DFT results

CsIO$_3$ (R3m, #160), geometry optimized with r2SCAN by B3LYP → calculated bandgap energy 4.7 eV [measured: band gap 4.2 eV (powder)]
mercury indium selenide HgIn$_4$Se$_3$ (Pmn2$_1$, #31) by r2SCAN+rVV10 → calculated bandgap energy 0.0 eV
intermetallic HfIrCu (Cmcm, #63), (010) plane strained biaxially by +0.8% by HSE12+SOC → calculated bandgap energy 0.0 eV
EuCd2P2 (P-3m1) by r2SCANh → calculated bandgap energy 0.8 eV [measured: band gap 1.23 eV (4 K, infrared transmission edge)]
radium strontium iodide RaSrI$_4$ (R$\bar{3}$m, #166) by r2SCAN+rVV10 → calculated bandgap energy 3.8 eV
Ni$_2$Rh$_2$GeSi (Pmc2$_1$, #26) by DFT-HSE06 → calculated bandgap energy 0.0 eV
TlBaScF6 (P312) by DFT-HSE06 → calculated bandgap energy 5.6 eV
intermetallic Co$_8$Al (0 0 1) (I4/mmm, #139), 3.5 Å thick film by DFT-HSE06 → calculated bandgap energy 0.0 eV